Computed values

Within DFT (r2SCAN), HfZr3N4 in P4/mmm is found to have a mean atomic volume of 11.9 Å³ per atom.
Li2TiGeO5 in No. 129 was studied in DFT (r2SCAN), where its mass density equals 3.69 g cm⁻³, its formation energy with respect to competing phases equals 1 meV per atom and its cohesive energy (E_coh) equals 5.41 eV atom⁻¹.
CaCdCl4 in No. 12 was studied in SevenNet-0+D3(BJ) (machine-learned potential), where its E_f equals -1.93 eV atom⁻¹.
Ac3ThPbAs3 in Pm-3m was studied in DFT (r2SCAN), where its E_f equals -1.34 eV atom⁻¹.
Within DFT (r2SCAN), Hf4CN3 in No. 221 is found to have an energy width ΔE of the transparent range above the lowest plasmon resonance of 0.00 eV, a hyperbolic bandwidth of 0.00 eV, a C* of 35, a lightness L* of 92, an a* of -10 and a color coordinate b* of 33.
Within HSE06@PBE, Ga3P2As in I-4m2 is found to have a calculated bandgap energy of 2.12 eV.
Within DFT (r2SCAN), NbP in No. 187 is found to have a mean atomic volume of 16.0 Å³ per atom.
Within DFT-PBEsol, sigma-phase Ta2Al (+0.5% [110] uniaxial strain) is found to have a DOS within ~0.4 eV of EF of 0.629 states/eV per atom, a strain energy of 0.332 meV per atom and a uniaxial tensile stress (negative in compression) of 1.311 GPa.
Within HSEsol, YNiSb in No. 216 (under uniaxial strain of +3% in the [001] direction, other dimensions fixed) is found to have a calculated minimum direct band gap of 1.491 eV.
TiTc in Pm-3m was studied in DFT-PBEsol, where its mean atomic volume equals 14.4 Å³ per atom. Measurements on it find a volume of 15.04 Å³/atom (diffraction).
Zn3PoBr4 in No. 1 was studied in r²SCAN+rVV10, where its magnetization M equals 0.00 μB per atom.
Within HSEsol, NaAl4As3Te2 in I-4m2 is found to have an E_f of -0.65 eV atom⁻¹.
Within r²SCAN+D4, beta-Cu2HgI4 in I-42m is found to have a smallest separation ΔE_min to the next band for near-edge hole states of 0.00 eV, a mh* along the lightest direction of 1.01 m₀, a mh* along the heaviest direction of 1.33 m₀, an energy separation between the highest and second-highest valence bands at the VBM k-point of 0.00 eV, a m*_max (electrons and holes, all directions) of 1.33 m₀ and a larger of the electron and hole density-of-states effective masses of 2.62 m₀.
Within r²SCAN fit to orders, LiFeS2 in P1 (transition: Curie) is found to have a Weiss temperature θ from a fit to spin-configuration energies of -2150 K.
NaIr3O4 in Pm-3n was studied in DFT-PBE, where its magnetization M equals 0.16 μB per atom.
BaPd2Si2 in No. 139 was studied in DFT (r2SCAN), where its magnetization M equals 0.00 μB per atom.
RbAsCl6 in No. 148 was studied in rev-vdW-DF2, where its calculated bandgap energy equals 1.08 eV.
half-Heusler MgPdSb was studied in DFT (r2SCAN), where its E_f equals -0.67 eV atom⁻¹.
YIn3Cl6 in No. 4 (gap: G0W0, wavelength: 589, thickness: 500) was studied in an independent-particle absorption spectrum (r²SCAN+rVV10, shifted to G0W0's gap), where its calculated energy of the absorption threshold above the fundamental gap equals 0.02 eV, its real part of the complex refractive index at 589 nm equals 2.02 and its double refraction for 589 nm light equals 0.081.
Within DFT (r2SCAN), MgCN2 in No. 166 is found to have a CBM effective mass of 0.94 m₀.
Within r²SCAN+U+rVV10, Rb2CrCl4 in No. 64 is found to have a mass density of 3.02 g cm⁻³ and a formation energy with respect to competing phases of -16 meV per atom. In the lab, Rb2CrCl4 (phase not stated) shows a density of 2.91 g/cm³.
Within PBE segregation energy in McLean's isotherm, polycrystalline Al containing 0.11% Ni (grain size 200 nm, Σ5(310) boundaries) is found to have a solute content of the grain interiors of 0.046 at%.
Within HSE06@PBE, GaAl2P3 in I-4m2 (on the lattice of GaAl2As3) is found to have a calculated minimum direct band gap of 2.352 eV.
SrTiF6 in No. 146 was studied in PBE0, where its calculated smallest direct gap equals 8.12 eV, its mass density equals 3.12 g cm⁻³ and its formation energy with respect to competing phases equals 84 meV per atom.